{"formula": "Ca2 O6 Rh1 Ti1", "sg": "P2_1/c, #14", "xc": "DFT-r2SCAN", "remark": "without LO-TO splitting", "highest optical phonon frequency at Γ [cm-1]": 770}
{"formula": "Cs3 Ge2 I7", "sg": "I4/mmm, #139", "xc": "r2SCAN+rVV10", "remark": "has imaginary modes; without LO-TO splitting", "highest optical phonon frequency at Γ [cm-1]": 131}
{"formula": "Cu1 In1 Mn2 Se4", "sg": "I-42m, #121", "xc": "r2SCAN+rVV10", "remark": "without LO-TO splitting", "highest optical phonon frequency at Γ [cm-1]": 233}
{"formula": "Sn3P4", "sg": "P-43m", "xc": "DFT (LDA)", "remark": "without LO-TO splitting", "highest optical phonon frequency at Γ [cm-1]": 315}
{"formula": "Mg3 Te4 Zn1", "sg": "P-43m, #215", "xc": "r2SCAN+rVV10", "remark": "without LO-TO splitting", "highest optical phonon frequency at Γ [cm-1]": 279}
{"formula": "Ac2 Cd1 O4", "sg": "I4/mmm, #139", "xc": "N12", "remark": "without LO-TO splitting", "highest optical phonon frequency at Γ [cm-1]": 655}
{"formula": "Se4 V1 Y1", "sg": "I4_1/amd, #141", "xc": "PET-OMAD-S (machine-learned potential)", "remark": "without LO-TO splitting", "highest optical phonon frequency at Γ [cm-1]": 385}
{"formula": "Au1 Ni2 Sn2", "sg": "P3m1, #156", "xc": "DFT (LDA)", "remark": "without LO-TO splitting", "highest optical phonon frequency at Γ [cm-1]": 243}
{"formula": "Cs2La2TeSe3", "sg": "P3m1", "xc": "DFT-PBEsol", "remark": "without LO-TO splitting", "highest optical phonon frequency at Γ [cm-1]": 177}
{"formula": "Cl8 H2 K1 V1", "sg": "P-1, #2", "xc": "r2SCAN+rVV10", "remark": "without LO-TO splitting", "highest optical phonon frequency at Γ [cm-1]": 2581}
{"formula": "BaSbO3", "sg": "R-3", "xc": "BEEF-vdW", "remark": "without LO-TO splitting", "highest optical phonon frequency at Γ [cm-1]": 553, "experiment": "BaSbO3 (breathing-distorted cubic perovskite, Fm-3m): highest zone-centre phonon 672 cm⁻¹ (powder, Raman scattering)"}
{"formula": "O12 Ti3 W2", "sg": "Pbcn, #60", "xc": "DFT-r2SCAN", "remark": "without LO-TO splitting", "highest optical phonon frequency at Γ [cm-1]": 1041}